{"formula": "ziesite (Cu2V2O7)", "case": "O 1s core level, reference: IrO2, in space group 136", "xc": "r²SCAN", "binding energy below the valence band edge [eV]": 528.64, "ΔBE [eV]": -1.36, "initial-state core-level shift [eV]": -2.35, "final-state contribution to the core-level shift [eV]": 0.99}
{"formula": "diamond cubic Si", "case": "B–Ga complex (B_Si–Ga_Si)", "xc": "HSE", "remark": "another spin is within 0.1 eV", "total magnetic moment in charge state 0 [Bohr magnetons]": 0}
{"formula": "Sr2Ga3Ge4", "sg": "Cmce, no. 64", "xc": "r²SCAN", "density of states at the Fermi energy [per eV per atom]": 0.32}
{"formula": "Sc6P5", "sg": "C2/m, no. 12", "xc": "r²SCAN", "absorptive part ε2 of the interband dielectric function averaged from 800 to 2500 nm": 12}
{"formula": "L12 LaSn3", "sg": "Pm-3m, no. 221", "experiment": "C44 = 33.5 GPa (295 K, inelastic neutron scattering), Debye temperature = 205 K (calorimetric, experimental value quoted from Bucher et al.)", "xc": "GGA-PBEsol", "elastic tensor component C44 [GPa]": 41.32, "Poisson's ratio from the Hill-averaged bulk and shear moduli": 0.282, "speed of sound (longitudinal, polycrystalline) [km/s]": 3.699, "aggregate shear-wave velocity VS [km/s]": 2.037, "Debye characteristic temperature from elastic data [K]": 226.6}
{"formula": "Sr2Ag2PSb", "sg": "P-6m2, no. 187", "case": "(10-10) in-plane biaxial strain of +1.5%", "xc": "HSE", "E_strain [meV per atom]": 3.333, "mean in-plane normal stress in the tension-positive convention [GPa]": 1.313}
{"formula": "CrRu4Al3", "sg": "I4/mmm, no. 139", "xc": "r²SCAN", "Cr 3d projected DOS at the Fermi level (states/eV per Cr atom)": 0.58, "Ru 4d projected DOS at the Fermi level (states/eV per Ru atom)": 0.66, "Al 3p projected DOS at the Fermi level (states/eV per Al atom)": 0.076}
{"formula": "scheelite-type CaMoO4", "experiment": "shear modulus = 39.84 GPa (293 K, Hill average from single-crystal elastic constants), Young's modulus = 103 GPa, Poisson's ratio = 0.286 (tetragonal, single crystal, 298 K, Hill average of single-crystal constants, adiabatic, ultrasonic pulse), C11 = 144.7 GPa (single crystal), C12 = 64.8 GPa (single crystal, 293 K), C13 = 44.6 GPa (single crystal)", "xc": "PBE0", "G_iso [GPa]": 38.4, "polycrystalline elastic modulus E [GPa]": 99.0, "orientation-averaged Poisson's ratio": 0.290, "elastic tensor component C11 [GPa]": 142, "elastic tensor component C12 [GPa]": 57.4, "elastic tensor component C13 [GPa]": 47.3}
{"formula": "Bi6MoO12", "sg": "R-3, no. 148", "xc": "r²SCAN", "6s-projected electron count per Bi site in the occupied bands": 1.7, "Bi 6s-band center vs. VBM (occupied states) [eV]": -8.14, "6p-projected electron count per Bi site in the occupied bands": 1.3, "Bi 6p-band center vs. VBM (occupied states) [eV]": -3.64, "4d-projected electron count per Mo site in the occupied bands": 3.4, "Mo 4d-band center vs. VBM (occupied states) [eV]": -4.41}
{"formula": "AgCO2", "sg": "P2_1/c, no. 14", "xc": "r²SCAN", "electron effective mass for density of states calculations [m_0]": 7.1, "conduction band effective density of states Nc at 300 K [cm⁻³]": 4.8e+20, "splitting between the lowest and second-lowest conduction bands [eV]": 0.00, "hole effective mass mh* [m_0]": 3.2, "DOS effective mass m*_DOS (holes) [m_0]": 10, "Nv at 300 K [cm⁻³]": 8.3e+20}
{"formula": "Co2IrO4", "sg": "Pbca", "xc": "r2SCAN+U", "max. atomic moment [Bohr magnetons]": 2.43, "magnetisation μ0M [T]": 0.00, "energetic preference for ferromagnetism over the lowest-lying alternative ordering [meV per magnetic atom]": -31}
{"formula": "Ba2CdUO6", "sg": "Fm-3m, no. 225", "case": "hole carriers", "xc": "r2SCAN with spin–orbit coupling", "max. power factor/τ (T = 300 K) [×10¹⁰ W/(m K² s)]": 19, "max. power factor/τ (T = 600 K) [×10¹⁰ W/(m K² s)]": 44, "max. power factor/τ (T = 900 K) [×10¹⁰ W/(m K² s)]": 56}
{"formula": "Cu2NiS3", "sg": "Imm2, no. 44", "xc": "r²SCAN", "worst-axis ρ0λ [×10⁻¹⁶ Ω m²]": 20.5}
{"formula": "3C-SiC", "sg": "F-43m, no. 216", "case": "substitutional Na on the Si site", "xc": "r2SCAN with HSE06 band edges", "remark": "further charges may be stable", "unpaired electron number in the q = 0 state": 3, "unpaired electron number in the q = -1 state": 2, "unpaired electron number in the q = -2 state": 1}
{"formula": "LaMgTl", "sg": "P-62m", "xc": "r²SCAN", "absolute value of the nuclear quadrupole coupling constant of magnesium [MHz]": 2.00, "frequency of the uppermost Mg NQR line [MHz]": 0.597}
{"formula": "RbPm(SeO4)2", "sg": "P-3, no. 147", "xc": "r²SCAN", "remark": "4f levels left out", "distance to the convex hull [meV per atom]": 0.0, "ρ [g cm⁻³]": 3.85}
{"formula": "TaTiVN3", "sg": "P3, no. 143", "xc": "r²SCAN", "mean atomic volume [Å3/atom]": 10.3}
{"formula": "RbSm2CuSe4", "sg": "Cmcm", "xc": "HSE", "electronic part of the relative permittivity (εel)": 6.20, "refr. index": 2.49, "birefringence Δn": 0.178, "reflectance in the transparent region below the gap": 0.182, "high-frequency polarizability α∞ [Å³ per formula unit]": 32.6}
{"formula": "Au6Zn2Sn", "sg": "C2/m, no. 12", "xc": "r²SCAN", "ΔHf [eV/atom]": -0.08}
{"formula": "TiTeH2", "sg": "R-3m, no. 166", "xc": "TM", "remark": "doubtful: it includes the strain energy of another functional's geometry", "ΔHf [eV/atom]": -0.50}
{"formula": "HgCd2Te2Se", "sg": "Cmc2_1, no. 36", "case": "Hg vacancy, growth conditions giving the lowest defect formation energy", "xc": "r2SCAN+rVV10 with HSE06 band edges", "formation energy in the +4 charge state with the Fermi level at the valence band maximum [eV]": 2.38, "formation energy in the +3 charge state with the Fermi level at the valence band maximum [eV]": 1.86, "formation energy in the +2 charge state with the Fermi level at the valence band maximum [eV]": 1.54, "formation energy in the +1 charge state with the Fermi level at the valence band maximum [eV]": 1.75, "formation energy in the 0 charge state with the Fermi level at the valence band maximum [eV]": 1.59, "formation energy in the -1 charge state with the Fermi level at the valence band maximum [eV]": 2.17}
{"formula": "Ti2V3N5", "sg": "C2/m, no. 12", "xc": "PBEsol+DMFT at 600 K with a fixed double counting", "magnetic-ion character at the poorer band edge in DMFT, set to 0 if gapless or if a wide band determines the gap [%]": 0.00}
{"formula": "Cs2NaAsO4", "sg": "P2_1/m, no. 11", "case": "electrons in the conduction band", "xc": "r2SCAN with spin–orbit coupling", "Seebeck coefficient S at T = 300 K and doping concentration 1e+18 cm⁻³ [uV/K]": -381, "Seebeck coefficient S at T = 300 K and doping concentration 1e+19 cm⁻³ [uV/K]": -192, "Seebeck coefficient S at T = 300 K and doping concentration 1e+20 cm⁻³ [uV/K]": -58}
{"formula": "AuBiSb", "sg": "C2, no. 5", "xc": "r2SCAN+rVV10", "5d-projected electron count per Au site in the occupied bands": 9.6, "Au 5d-band center vs. EF (occupied states) [eV]": -4.69, "6s-projected electron count per Bi site in the occupied bands": 1.9, "Bi 6s-band center vs. EF (occupied states) [eV]": -11.10, "6p-projected electron count per Bi site in the occupied bands": 3.2, "Bi 6p-band center vs. EF (occupied states) [eV]": -3.05}
{"formula": "Li2PaO3", "sg": "Cmmm, no. 65", "xc": "HSE", "max. abs. magnetic moment per Pa atom (within atomic spheres) [Bohr magnetons]": 0.76}
{"formula": "C2H14Mn2N2O10P2", "sg": "P1", "xc": "r2SCAN+U+rVV10 and HSE06", "electronic part of the relative permittivity (εel)": 2.59, "ionic dielectric constant": 4.55, "refr. index": 1.61, "birefringence Δn": 0.040, "reflectance in the transparent region below the gap": 0.055, "high-frequency polarizability α∞ [Å³ per formula unit]": 22.4}
{"formula": "Zr3CoIr", "sg": "C2/m, no. 12", "xc": "r²SCAN", "mean atomic volume [Å3/atom]": 18.8}
{"formula": "TeSe", "sg": "I4/m, no. 87", "xc": "r2SCAN+rVV10", "Te 5s projected DOS at the Fermi level (states/eV per Te atom)": 0.017, "Te 5p projected DOS at the Fermi level (states/eV per Te atom)": 0.47, "Se 4p projected DOS at the Fermi level (states/eV per Se atom)": 0.27}
{"formula": "Ta3Ru4Zn", "sg": "Pmmm, no. 47", "xc": "r²SCAN", "L* (CIELAB colour)": 78, "color coordinate a*": 2, "color parameter b*": -3, "CIELAB chroma": 3}
{"formula": "LiDy2Pd5", "sg": "I4/mmm, no. 139", "xc": "r²SCAN", "mean atomic volume [Å3/atom]": 17.0}
{"formula": "BaIr2AsP", "sg": "I4mm, no. 107", "xc": "r²SCAN", "ε′(633 nm)": 4.4, "dielectric loss factor ε″ at 633 nm wavelength": 11}
{"formula": "CoCr2SeS3", "sg": "Imm2, no. 44", "xc": "r²SCAN", "theoretical Eg [eV]": 0.52}